First-principles data

## GaAlCl4 (P4/nbm)
r2SCAN+D4 results
theoretical direct band gap: 3.80 eV

## LiLu₂CuTe₄ (P3m1)
hybrid DFT (HSE06) results
theoretical direct band gap: 2.03 eV

## germanium(II) iodide (Pnma)
hybrid DFT (HSE06) results
theoretical direct band gap: 2.42 eV
measured: GeI2 (P-3m1): band gap 2.59 eV (optical measurement)

## Cs₂AgAlC₆ (Pmm2)
DFT (r2SCAN) results
theoretical direct band gap: 2.98 eV

## Pb2SnF6 (I4/mmm)
r2SCAN+rVV10 results
theoretical direct band gap: 3.66 eV

## Cs₂HgO₂ (I4/mmm)
DFT (r2SCAN) results
theoretical direct band gap: 2.72 eV

## CdSiAs2 (Pna21)
r2SCAN+rVV10 results
theoretical direct band gap: 1.28 eV
measured: CdSiAs2 (chalcopyrite, I-42d): band gap 1.55 eV

## manganese orthoborate (C2/m)
r2SCAN+U results
theoretical direct band gap: 2.85 eV

## CdInAlTe₄ (I4̄)
hybrid DFT (HSE06) results
theoretical direct band gap: 1.67 eV
mass per unit volume: 5.28 g/cc
energy above the convex hull of competing phases: 8 meV atom⁻¹

## B3 aluminium antimonide
hybrid DFT (HSE06) results
theoretical direct band gap: 2.31 eV
theoretical E_g (with SOC): 1.54 eV
measured: smallest direct gap 2.22 eV (300 K, optical), band gap 1.6 eV

## Cs2CoFeSe4 (C2)
r2SCAN+rVV10 results
theoretical direct band gap: 0.45 eV

## H2O (Cmc21)
hybrid DFT (HSE06) results
theoretical direct band gap: 7.59 eV
measured: H2O (ice, P63/mmc): optical gap 7.4 eV (ultraviolet absorption edge)

## HgSbF₃ (R3m)
hybrid DFT (HSE06) results
theoretical direct band gap: 3.40 eV

## bismuth tellurium bromide (P3m1)
r2SCAN+D4 results
theoretical direct band gap: 1.50 eV
measured: smallest direct gap 0.59 eV (absorption edge)

## BaAgP₇ (P1̄)
hybrid DFT (HSE06) results
theoretical direct band gap: 2.47 eV

## sulfur diiodide (P4₂nm)
r2SCANh results
theoretical direct band gap: 1.63 eV
mass per unit volume: 3.96 g/cc